We ran HSE06 on yttrium substituting for magnesium in chalcopyrite As2MgSi (1 of 16 replaced) (remark: doubtful: the k-mesh, or the interpolation on it, may be too coarse) and found that its computed width of the largest electronic gap close to EF is 1.583 eV. Measurements on undoped As2MgSi (I-42d) find an optical gap of 1.83 eV (at an unstated temperature). We ran r²SCAN on a neutral Mo-on-Ta antisite (site 2 of 2) in a sheet of Ta2Mo3S10 (30-atom cell) and found that its computed width of the largest electronic gap close to EF is 1.088 eV and its computed energy separation between the highest filled and lowest empty states is 0.000 eV. When oxygen substituting for nitrogen (site 3 of 4) in Al2CaMg2N4 in Cm (x_O = 5%) is calculated with HSE06, the computed width of the largest electronic gap close to EF is 2.989 eV and the computed energy separation between the highest filled and lowest empty states is 0.000 eV. We ran GW (G0W0 from PBEsol) on O8Sr6Ti in Fm-3m and found that its computed width of the largest electronic gap close to EF is 4.686 eV and its computed energy separation between the highest filled and lowest empty states is 4.686 eV. When Ba2UCuO6 in I4/m is calculated with HSE12s, the computed width of the largest electronic gap close to EF is 3.637 eV, the computed energy separation between the highest filled and lowest empty states is 3.637 eV and the max. atomic spin moment ms is 0.798 μB. We ran PBEsol+D3(BJ) on a neutral vacant cadmium site in CdMg2O6Te in R3 (40-atom host supercell) and found that its computed width of the largest electronic gap close to EF is 2.035 eV and its computed energy separation between the highest filled and lowest empty states is 0.000 eV. When zinc substituting for germanium (4-fold site) in Ge3N4 in I41/amd (1 of 12 replaced) is calculated with DD-r2SCANH (remark: doubtful: the moment doesn't fit the electron count, so bands are partly filled on this k-mesh), the computed width of the largest electronic gap close to EF is 2.426 eV, the computed energy separation between the highest filled and lowest empty states is 0.000 eV, the total spin magnetic moment of the cell is 1.501 μB and the max. atomic spin moment ms is 0.219 μB. We ran HSE06 on iodine substituting for sulfur in BeCu2S4Si in I-42m (1 of 20 replaced) and found that its computed width of the largest electronic gap close to EF is 1.204 eV, its computed energy separation between the highest filled and lowest empty states is 1.204 eV, its total spin magnetic moment of the cell is 1 μB and its max. atomic spin moment ms is 0.253 μB.